First-principles data

Q: What does r²SCAN give for TbCuSb2 (P4/nmm)?
A: The electron-phonon coupling strength is 0.42, the percentage of the electron-phonon coupling constant λ from the three lowest branches is 30 %, the superconducting critical temperature Tc in the absence of 4f moments is 0.23 K, the anisotropic-gap critical temperature with the 4f electrons treated as non-magnetic is 0.39 K, the McMillan Tc neglecting 4f magnetic moments is 0.29 K and the Allen–Dynes Tc neglecting 4f magnetic moments is 0.29 K.

Q: What does r²SCAN give for Mg6Si2N (Fm-3m)?
A: The electron-phonon coupling strength is 0.45, the percentage of the electron-phonon coupling constant λ from the three lowest branches is 14 %, the critical temperature for superconductivity is 0.95 K, the Tc (anisotropic) is 1.0 K, the superconducting transition temperature from the McMillan formula is 1.1 K and the Tc (Allen-Dynes) is 1.1 K.

Task: estimate the r²SCAN result for SrRh6As4 (P-6m2).
Answer: electron-phonon coupling strength 0.45, percentage of the electron-phonon coupling constant λ from the three lowest branches 18 %, critical temperature for superconductivity 0.61 K, Tc (anisotropic) 0.69 K, superconducting transition temperature from the McMillan formula 0.70 K and Tc (Allen-Dynes) 0.72 K

Q: What does r²SCAN give for SrRh2P2 (strontium rhodium phosphide) (I4/mmm)?
A: The electron-phonon coupling strength is 0.59, the percentage of the electron-phonon coupling constant λ from the three lowest branches is 41 %, the critical temperature for superconductivity is 2.3 K, the Tc (anisotropic) is 2.8 K, the superconducting transition temperature from the McMillan formula is 2.7 K and the Tc (Allen-Dynes) is 2.8 K.

Task: estimate the r²SCAN result for PtTe (platinum telluride) (R-3m).
Answer: electron-phonon coupling strength 0.42, percentage of the electron-phonon coupling constant λ from the three lowest branches 56 %, critical temperature for superconductivity 0.22 K, Tc (anisotropic) 0.24 K, superconducting transition temperature from the McMillan formula 0.27 K and Tc (Allen-Dynes) 0.27 K
Experimentally, it has a superconducting temperature of 0.57 K (by resistivity, susceptibility and heat capacity, on single crystals).

Task: estimate the r²SCAN result for SrPd4P2 (P42/mnm).
Answer: electron-phonon coupling strength 0.45, percentage of the electron-phonon coupling constant λ from the three lowest branches 25 %, critical temperature for superconductivity 0.47 K, Tc (anisotropic) 0.60 K, superconducting transition temperature from the McMillan formula 0.58 K and Tc (Allen-Dynes) 0.59 K

Task: estimate the r²SCAN result for YNi2P2 (yttrium nickel phosphide) (I4/mmm).
Answer: electron-phonon coupling strength 0.28, percentage of the electron-phonon coupling constant λ from the three lowest branches 29 %, critical temperature for superconductivity 0.00 K, Tc (anisotropic) 0.00 K, electronic heat capacity coefficient renormalised by electron-phonon coupling 4.9 mJ/(K² mol of formula units) and sum of the spin-up and spin-down DOS at the Fermi energy 0.32 per eV per atom

Task: estimate the GGA-PBEsol result for Ni8Ir (I4/mmm).
Answer: EPC constant λ for minority-spin electrons 0.37 and transport e-ph coupling strength of minority-spin electrons 0.39

Task: estimate the r²SCAN result for PdAsSe (P2_13).
Answer: electron-phonon coupling strength 0.49, percentage of the electron-phonon coupling constant λ from the three lowest branches 14 %, critical temperature for superconductivity 1.1 K, Tc (anisotropic) 1.2 K, superconducting transition temperature from the McMillan formula 1.3 K and Tc (Allen-Dynes) 1.3 K

Q: What does r²SCAN give for TiNb5C4 (titanium niobium carbide) (C2/m)?
A: The electron-phonon coupling strength is 0.35, the percentage of the electron-phonon coupling constant λ from the three lowest branches is 32 %, the critical temperature for superconductivity is 0.15 K, the Tc (anisotropic) is 0.18 K, the superconducting transition temperature from the McMillan formula is 0.18 K and the Tc (Allen-Dynes) is 0.18 K.

Task: estimate the r²SCAN result for RhPtSb2 (rhodium platinum antimonide) (P-3m1).
Answer: electron-phonon coupling strength 0.70, percentage of the electron-phonon coupling constant λ from the three lowest branches 57 %, critical temperature for superconductivity 2.7 K, Tc (anisotropic) 2.9 K, superconducting transition temperature from the McMillan formula 2.9 K and Tc (Allen-Dynes) 3.0 K

Q: What does r²SCAN give for the Ho-Pd-Ga compound Ho4PdGa12 (Im-3m)?
A: The electron-phonon coupling strength is 0.30, the percentage of the electron-phonon coupling constant λ from the three lowest branches is 15 %, the superconducting critical temperature Tc in the absence of 4f moments is 0.00 K, the anisotropic-gap critical temperature with the 4f electrons treated as non-magnetic is 0.00 K, the electronic heat capacity coefficient renormalised by electron-phonon coupling is 11 mJ/(K² mol of formula units) and the sum of the spin-up and spin-down DOS at the Fermi energy is 0.20 per eV per atom.

Task: estimate the r²SCAN result for the Ba-Pt-Sn compound BaPtSn3 (I4mm).
Answer: electron-phonon coupling strength 0.33, percentage of the electron-phonon coupling constant λ from the three lowest branches 28 %, critical temperature for superconductivity 0.00 K, Tc (anisotropic) 0.00 K, electronic heat capacity coefficient renormalised by electron-phonon coupling 5.0 mJ/(K² mol of formula units) and sum of the spin-up and spin-down DOS at the Fermi energy 0.32 per eV per atom

Q: What does r²SCAN give for CrB-type HfAl (Cmcm)?
A: The electron-phonon coupling strength is 0.43, the percentage of the electron-phonon coupling constant λ from the three lowest branches is 58 %, the critical temperature for superconductivity is 0.43 K, the Tc (anisotropic) is 0.45 K, the superconducting transition temperature from the McMillan formula is 0.49 K and the Tc (Allen-Dynes) is 0.50 K.

Task: estimate the GGA-PBEsol result for Co4Pt3 (I4/mmm).
Answer: EPC constant λ for minority-spin electrons 0.98 and transport e-ph coupling strength of minority-spin electrons 0.99

Task: estimate the PBEsol+SOC result for Ta2MoRh (Fm-3m).
Answer: electron-phonon coupling strength 0.80, percentage of the electron-phonon coupling constant λ from the three lowest branches 47 %, critical temperature for superconductivity 6.2 K, Tc (anisotropic) 7.0 K, superconducting transition temperature from the McMillan formula 6.4 K and Tc (Allen-Dynes) 6.7 K

Task: estimate the PBEsol+SOC result for Pt7Sb (platinum antimonide) (Fm-3m).
Answer: electron-phonon coupling strength 0.46, percentage of the electron-phonon coupling constant λ from the three lowest branches 31 %, critical temperature for superconductivity 0.44 K, Tc (anisotropic) 0.50 K, superconducting transition temperature from the McMillan formula 0.52 K and Tc (Allen-Dynes) 0.53 K

Q: What does r²SCAN give for B33 HfNi?
A: The electron-phonon coupling strength is 0.37, the percentage of the electron-phonon coupling constant λ from the three lowest branches is 52 %, the critical temperature for superconductivity is 0.00 K, the Tc (anisotropic) is 0.18 K, the electronic heat capacity coefficient renormalised by electron-phonon coupling is 3.4 mJ/(K² mol of formula units) and the sum of the spin-up and spin-down DOS at the Fermi energy is 0.53 per eV per atom.

Task: estimate the r²SCAN result for orthorhombic NiGe (Pnma).
Answer: electron-phonon coupling strength 0.22, percentage of the electron-phonon coupling constant λ from the three lowest branches 24 %, critical temperature for superconductivity 0.00 K, Tc (anisotropic) 0.00 K, electronic heat capacity coefficient renormalised by electron-phonon coupling 1.6 mJ/(K² mol of formula units) and sum of the spin-up and spin-down DOS at the Fermi energy 0.28 per eV per atom

Q: What does r²SCAN give for Zr4C3N (Pm-3m)?
A: The electron-phonon coupling strength is 0.37, the percentage of the electron-phonon coupling constant λ from the three lowest branches is 16 %, the critical temperature for superconductivity is 0.41 K, the Tc (anisotropic) is 0.40 K, the superconducting transition temperature from the McMillan formula is 0.49 K and the Tc (Allen-Dynes) is 0.50 K.

Q: What does PBEsol+SOC give for SrIrGe3 (strontium iridium germanide) (I4mm)?
A: The electron-phonon coupling strength is 0.40, the percentage of the electron-phonon coupling constant λ from the three lowest branches is 33 %, the critical temperature for superconductivity is 0.23 K, the Tc (anisotropic) is 0.24 K, the superconducting transition temperature from the McMillan formula is 0.27 K and the Tc (Allen-Dynes) is 0.27 K.

Q: What does r²SCAN give for the Pd-Ga compound Pd3Ga7 (Im-3m)?
A: The electron-phonon coupling strength is 0.39, the percentage of the electron-phonon coupling constant λ from the three lowest branches is 15 %, the critical temperature for superconductivity is 0.15 K, the Tc (anisotropic) is 0.17 K, the superconducting transition temperature from the McMillan formula is 0.18 K and the Tc (Allen-Dynes) is 0.18 K.

Q: What does GGA-PBEsol give for Fe2MnGa (P4/mmm)?
A: The EPC constant λ for minority-spin electrons is 0.43 and the transport e-ph coupling strength of minority-spin electrons is 0.45.

Task: estimate the r²SCAN result for the Sc-Ru-Ga compound ScRuGa3 (Pm-3m).
Answer: electron-phonon coupling strength 0.31, percentage of the electron-phonon coupling constant λ from the three lowest branches 16 %, critical temperature for superconductivity 0.00 K, Tc (anisotropic) 0.00 K, electronic heat capacity coefficient renormalised by electron-phonon coupling 3.8 mJ/(K² mol of formula units) and sum of the spin-up and spin-down DOS at the Fermi energy 0.25 per eV per atom

Task: estimate the r²SCAN result for the Ho-Rh-In compound HoRhIn5 (P4/mmm).
Answer: electron-phonon coupling strength 0.30, percentage of the electron-phonon coupling constant λ from the three lowest branches 21 %, superconducting critical temperature Tc in the absence of 4f moments 0.00 K, anisotropic-gap critical temperature with the 4f electrons treated as non-magnetic 0.00 K, electronic heat capacity coefficient renormalised by electron-phonon coupling 6.6 mJ/(K² mol of formula units) and sum of the spin-up and spin-down DOS at the Fermi energy 0.31 per eV per atom

Task: estimate the r²SCAN result for Ba4PtGa3 (Pmm2).
Answer: electron-phonon coupling strength 1.10, percentage of the electron-phonon coupling constant λ from the three lowest branches 26 %, critical temperature for superconductivity 5.1 K, Tc (anisotropic) 5.2 K, superconducting transition temperature from the McMillan formula 5.1 K and Tc (Allen-Dynes) 5.5 K

Task: estimate the r²SCAN result for Y3Ag2Al9 (Immm).
Answer: electron-phonon coupling strength 0.26, percentage of the electron-phonon coupling constant λ from the three lowest branches 21 %, critical temperature for superconductivity 0.00 K, Tc (anisotropic) 0.00 K, electronic heat capacity coefficient renormalised by electron-phonon coupling 11 mJ/(K² mol of formula units) and sum of the spin-up and spin-down DOS at the Fermi energy 0.28 per eV per atom

Task: estimate the r²SCAN result for DyCoC2 (dysprosium cobalt carbide) (Amm2).
Answer: electron-phonon coupling strength 0.25, percentage of the electron-phonon coupling constant λ from the three lowest branches 21 %, superconducting critical temperature Tc in the absence of 4f moments 0.00 K, anisotropic-gap critical temperature with the 4f electrons treated as non-magnetic 0.00 K, electronic heat capacity coefficient renormalised by electron-phonon coupling 3.7 mJ/(K² mol of formula units) and sum of the spin-up and spin-down DOS at the Fermi energy 0.32 per eV per atom

Q: What does r²SCAN give for Ti4C3 (titanium carbide) (C2/m)?
A: The electron-phonon coupling strength is 0.34, the percentage of the electron-phonon coupling constant λ from the three lowest branches is 20 %, the critical temperature for superconductivity is 0.15 K, the Tc (anisotropic) is 0.24 K, the superconducting transition temperature from the McMillan formula is 0.17 K and the Tc (Allen-Dynes) is 0.17 K.

Task: estimate the r²SCAN result for lutetium nickel borocarbide (I4/mmm).
Answer: electron-phonon coupling strength 1.15, percentage of the electron-phonon coupling constant λ from the three lowest branches 41 %, critical temperature for superconductivity 19 K, Tc (anisotropic) 22 K, superconducting transition temperature from the McMillan formula 20 K and Tc (Allen-Dynes) 22 K
Experimentally, it has an electron–phonon coupling constant of 1.14 (single crystal, by McMillan's formula, from Tc and the Debye temperature) and a superconducting temperature of 16 K.

Task: estimate the GGA-PBEsol result for MoMn2B4 (Immm).
Answer: EPC constant λ for minority-spin electrons 0.46 and transport e-ph coupling strength of minority-spin electrons 0.49

Q: What does r²SCAN give for TaGe2 (P6222)?
A: The electron-phonon coupling strength is 0.61, the percentage of the electron-phonon coupling constant λ from the three lowest branches is 28 %, the critical temperature for superconductivity is 3.0 K, the Tc (anisotropic) is 3.0 K, the superconducting transition temperature from the McMillan formula is 3.2 K and the Tc (Allen-Dynes) is 3.3 K.
Experimentally, TaGe2 (P6222) has a superconducting temperature of 1.93 K (C40, bulk specimen).